DFT results

hybrid DFT (HSE06) gives olivine lithium tetrachlorozincate a calculated band gap of 6.27 eV. rev-vdW-DF2 gives MoNi4 (#87) a calculated band gap of 0.00 eV. Experiment gives it a band gap of 0 eV (metallic, no gap). rev-vdW-DF2 predicts that HfZrMoSe6 (#146) has a calculated band gap of 0.00 eV. MS-B86bl predicts that the (001) surface of In3Se2S2 (#12) (t_film = 13.3 Å) has a calculated band gap of 0.00 eV. DFT (r2SCAN) gives SrMg2InSn (#107) (strained +1.8% in shear between [110] and [001]) a calculated band gap of 0.00 eV. r2SCAN+U gives CrV5O12 (C2) a calculated band gap of 0.97 eV. hybrid DFT (HSE06) gives IrRhSi2 (#11) a calculated band gap of 0.00 eV. hybrid DFT (HSE06) gives KCu4P3 (#166) a calculated band gap of 0.00 eV.